Computed values

Crystal	Symmetry	Case	Theory	Result	lab value
tetragonal CuPt (110) surface	No. 99	7.7-Å-thick slab	MEAM (force field)	γ_surf 1.93 J m-2	-
rhombohedral barium titanium oxide	-	(0001) plane strained biaxially by +0.5%	PBEsol	lowest zone-center optical phonon frequency (negative if imaginary) 163.3 cm^-1	-
trigonal Th3O2N2F2	No. 164	-	vdW-DF3-opt2	magnetization M 0.00 Bohr magnetons per atom	-
trigonal Ti12O7	No. 149	-	r2SCAN	magnetization M 0.00 Bohr magnetons per atom	-
rhombohedral AlBAs2	No. 160	(0001) plane strained biaxially by -1.5%	PBEsol	stiffness matrix element C44 50.58 GPa; E_strain 5.149 meV atom⁻¹; direction-averaged in-plane stress σip (positive for tension) -3.068 GPa; νH 0.241; polycrystalline longitudinal elastic wave velocity vl 6.438 km/s; polycrystalline transverse sound velocity 3.761 km/s	-
In2GaAlS6	R3	-	PBEsol	cell volume per atom 19.6 Å3/atom	-
orthorhombic Ni4YbSi	No. 65	-	PBE	ρ 8.86 g/cm³; energy relative to the most stable decomposition products -48 meV atom⁻¹; cohesive energy 4.72 eV per atom; Fermi-level density of states 0.93 per eV per atom	-
trigonal NbVCB	No. 156	in the unit cell of VNbCN	AM05	D(E) averaged from about 0.2 eV below to about 0.2 eV above EF 0.505 states/eV per atom; Fermi velocity averaged over the Fermi surface 4.092 10⁵ m/s	-
cubic manganese ditelluride	No. 227	-	r2SCAN	cell volume per atom 28.0 Å3/atom	MnTe2 (Pa-3): volume 27.89 Å³/atom (diffraction)
tetragonal MgNaSb	No. 129	-	a calculation of effective masses (r2SCAN on HSE06's structure, without spin-orbit coupling)	smallest principal effective mass of holes 0.36 m₀; largest principal effective mass of holes 1.80 m₀; vertical energy spacing from the valence band edge to the next band below 0.36 eV; minimum energy separation to the next conduction band for states near the CBM 0.00 eV; closest approach in energy of the top valence band to the next lower band around the VBM 0.00 eV; r2SCAN mean effective mass m* of the heavier carrier type 0.49 m₀	-
β-calcium pentafluoroaluminate	-	-	an optimally tuned hybrid	calculated band gap 13.45 eV	-
CsCl-type BePd (211) surface	-	-	PBE	WF 4.62 eV	-
rhombohedral MgHgSe2	No. 160	-	PBEsol	cell volume per atom 27.5 Å3/atom	-
K3Sc4S8	R-3m	-	r2SCAN	cell volume per atom 24.2 Å3/atom	-
monoclinic Bi2Sb2SeTe5	No. 12	ultrathin sheet, 2-layer	SevenNet-0+D3(BJ) (machine-learned potential)	energy of cleavage 0.40 J m-2	-
monoclinic Cu2PS3	No. 12	-	r2SCAN	calculated min. direct gap 1.46 eV	-
NaAlSiO4	P1	-	r2SCAN, of the electrons alone, at long wavelengths	index of refraction 1.509; birefringence 0.002	NaAlSiO4 (nepheline, P63): size of the birefringence 0.005 (single crystal, at 589 nm); NaAlSiO4 (nephelite, P63): refractive index 1.54 (at 589 nm, single value for birefringent crystal)
Ra3BaCo4O12	Pmm2	pH: 14	a Pourbaix diagram (r2SCAN+U, with tabulated energies of ions and oxides)	thermodynamic driving force for aqueous decomposition at pH 14 and a potential of 1.6 V 0.08 eV per atom; mole fraction of constituent elements other than O and H leached or evolved as gas at 1.6 V, pH 14 50 %; Pilling–Bedworth ratio for the O-containing solids formed at pH 14 and 1.6 V 0.4	-
monoclinic lithium metaplumbate	No. 12	-	r2SCAN	magnetization M 0.00 Bohr magnetons per atom	-
cubic ZnIn2S4	Fd-3m	-	r2SCAN+rVV10, averaged at 300 K	avg. mh* 1.53 m₀	-
CuAu-ordered Ga2PAs	No. 115	-	GW (G0W0@PBE)	calculated Eg^dir 1.938 eV	GaP0.5As0.5 (alloy, F-43m): smallest direct gap 2.04 eV (polycrystal, 1e+17 carriers per cm³, 300 K, electroreflectance)
wurtzite cobalt monoxide	-	-	r2SCAN+rVV10	calculated min. direct gap 0.47 eV	-
tetragonal Ga4Sb2AsP	No. 111	-	PBEsol	cell volume per atom 24.8 Å3/atom	-
monoclinic La3B2N3	No. 10	-	PBEsol	ρ 6.15 g/cm³; Fermi-level density of states 0.31 per eV per atom	-
monoclinic C2ON2	No. 8	-	r2SCAN+rVV10	ΔHf 0.07 eV per atom	-
cubic indium(I) iodide	No. 221	-	r2SCAN+rVV10	ΔHf -0.46 eV per atom	InI (Cmcm): formation enthalpy -116.3 kJ/mol (298 K)
hexagonal InNiLa (10-10) surface	No. 189	NM calculation	r2SCAN	γ_surf 1.15 J m-2	-
CrF3	Pnma	-	r2SCAN+U	ΔHf -3.04 eV per atom	CrF3 (R-3c): formation enthalpy -1159 kJ/mol (298 K)
inverse perovskite LiSrH3	Pm-3m	-	PBEsol	calculated band gap 1.62 eV	-
As3N5	Imm2	-	PET-OMat-S (machine-learned potential)	bulk elastic modulus 82 GPa	-
orthorhombic TiHfCl4	No. 59	-	HSE06	calculated min. direct gap 1.36 eV	-
rhombohedral InAuS2	No. 166	temperature: 300	Boltzmann equation in PET-MAD (on a structure that the potential relaxed and DFT didn't)	MLIP-BTE mean free path Λ50 at 50% thermal conductivity accumulation at 300 K 48.6 nm	-